Measurements on Ta (P-421m) find a volume of 18.41 Å³/atom (diffraction). r2SCAN gives A15 Ta a volume per atom of 18.5 A^3/atom.
PBEsol gives Pt$_{5}$Rh [P2/m] a volume per atom of 14.8 A^3/atom.
r2SCAN predicts that AgMnZn$_{2}$ [P4/mmm] has a volume per atom of 15.0 A^3/atom.
r²SCAN+rVV10 predicts that O$_{3}$RhTl$_{3}$ [P2$_{1}$/m] has a volume per atom of 17.7 A^3/atom.
r²SCAN+rVV10 predicts that AgBi$_{2}$GaNa$_{2}$ [P3m1] has a volume per atom of 25.4 A^3/atom.
PET-OMat-S (machine-learned potential) gives ordered In$_{0.75}$Ga$_{0.25}$As [I4/mmm] (pressure: 1 GPa) a volume per atom of 22.4 A^3/atom.
PBEsol gives Pt2NiAuAl6 [P3m1] a volume per atom of 15.6 A^3/atom.
optB86b-vdW gives ordered IrIn$_{0.5}$Ga$_{0.5}$ [P4/mmm] a volume per atom of 15.5 A^3/atom.
r2SCAN gives Ga$_{3}$Sr$_{2}$ [Fdd2] a volume per atom of 26.2 A^3/atom.
BEEF-vdW predicts that Na2Bi2O2SSe [P4mm] has a volume per atom of 20.1 A^3/atom.
r2SCAN gives Al$_{4}$Ga$_{3}$V$_{2}$ [C2/m] a volume per atom of 14.7 A^3/atom.
r2SCAN gives BaSrPd2Zn2 [P-3m1] a volume per atom of 25.2 A^3/atom.
PET-OMAD-S (machine-learned potential) predicts that As$_{2}$Cd [I4$_{1}$22] ((100)-plane biaxial strain: -1.6%) has a volume per atom of 24.6 A^3/atom.
PBEsol+D3 predicts that ordered RbMg$_{0.5}$Cd$_{0.5}$F$_{3}$ [Fm-3m] has a volume per atom of 14.9 A^3/atom.
Experimentally, FeInO3 (P63/mmc) at ambient pressure has a volume of 11.67 Å³/atom (296 K, diffraction). HSE06 predicts that hexagonal FeInO$_{3}$ (pressure: 3 GPa) (remark: not the ground state) has a volume per atom of 11.6 A^3/atom.
r2SCAN predicts that Al$_{2}$Cr$_{3}$Ge$_{4}$ [Pmmn] has a volume per atom of 15.7 A^3/atom.
r2SCAN predicts that Ni$_{5}$Si$_{3}$ [I4cm] has a volume per atom of 11.3 A^3/atom.
r²SCAN+rVV10 gives HgI$_{6}$PaTl$_{2}$ [R3] a volume per atom of 47.3 A^3/atom.
r²SCAN+D3(BJ) gives Zr2SSeTe2 [P3m1] (+0.8% uniaxial strain along [11-20]) a volume per atom of 27.4 A^3/atom.
HSE06 predicts that Hf$_{2}$MnPd [Fm-3m] has a volume per atom of 17.0 A^3/atom.
MACE-MPA-0 (machine-learned potential) predicts that ordered SrNiSn$_{0.5}$Si$_{1.5}$ [Cm] (ε_[100] = +0.75%, uniaxial) has a volume per atom of 20.2 A^3/atom.
MACE-MPA-0 (machine-learned potential) predicts that LiNaO$_{4}$Se [I-4] has a volume per atom of 15.5 A^3/atom.
HSE06 predicts that AlNi$_{4}$U [F-43m] ((001)-plane biaxial strain: +3%) has a volume per atom of 13.4 A^3/atom.
PBEsol predicts that Br$_{4}$K$_{2}$RbTl [P2/m] has a volume per atom of 36.3 A^3/atom.
GFN1-xTB (tight binding) predicts that SnGe6C [Cm] has a volume per atom of 21.8 A^3/atom.
r²SCAN+rVV10 gives ClIn$_{15}$MnSe$_{16}$Te$_{7}$ [Cm] a volume per atom of 33.8 A^3/atom.
r²SCAN+rVV10 predicts that CdO$_{3}$Sn [R3c] has a volume per atom of 12.3 A^3/atom.
LDA predicts that CuIrNi [I4mm] has a volume per atom of 11.7 A^3/atom.
r2SCAN predicts that Mo2SiO5 [R32] has a volume per atom of 11.9 A^3/atom.
r2SCAN gives Rb3GaO3 [C2/m] a volume per atom of 20.1 A^3/atom.
r2SCAN gives Co$_{9}$Ti$_{2}$Zr [R-3m] a volume per atom of 12.6 A^3/atom.
PBEsol+D3 gives ordered AlP$_{0.4}$As$_{0.2}$Sb$_{0.4}$ [I-4m2] a volume per atom of 24.1 A^3/atom.